pyrite-type RuTe2: calculated and measured properties

Band gap
- calculated, revPBE: 0.00 eV
- calculated, optB86b-vdW: 0.00 eV
- calculated, r2SCAN+rVV10: 0.25 eV
- calculated, MS2: 0.19 eV
- calculated, BEEF-vdW: 0.20 eV
- calculated, WC: 0.00 eV
- calculated, EV93: 0.24 eV
- calculated, r2SCAN: 0.30 eV
- calculated, PBE: 0.09 eV
- calculated, AM05: 0.00 eV
- calculated, LDA: 0.00 eV
- calculated, PBEsol+DMFT: 0.34 eV
- calculated, PBEsol: 0.00 eV
- calculated, HSE06: 0.74 eV
- experiment: 0.39 eV (single crystal, optical absorption)

Entropy at 300 K
- calculated, r2SCAN: 97.74 J/(K mol RuTe2)
- calculated, PBEsol: 96.54 J/(K mol RuTe2)
- calculated, LDA: 95.88 J/(K mol RuTe2)
- calculated, PET-OMAD-S (machine-learned potential): 99.63 J/(K mol RuTe2)
- experiment: 94.95 J/(mol K) (standard entropy, powder, 298.15 K, adiabatic calorimetry)

Volume
- calculated, SevenNet-l3i5 (machine-learned potential): 22.53 Å³/atom
- calculated, r2SCAN: 22.27 Å³/atom
- calculated, LAK: 23.59 Å³/atom
- calculated, LDA: 21.33 Å³/atom
- calculated, PET-OMat-S (machine-learned potential): 22.4 Å³/atom
- calculated, BEEF-vdW: 22.91 Å³/atom
- calculated, revPBE: 23.01 Å³/atom
- calculated, PBE: 22.48 Å³/atom
- calculated, PBEsol: 21.6 Å³/atom
- calculated, SevenNet-0 (machine-learned potential): 22.56 Å³/atom
- calculated, r2SCAN+rVV10: 22.02 Å³/atom
- calculated, optB86b-vdW: 22.21 Å³/atom
- calculated, AM05: 21.97 Å³/atom
- calculated, optB88-vdW: 22.77 Å³/atom
- experiment: 21.75 Å³/atom (diffraction)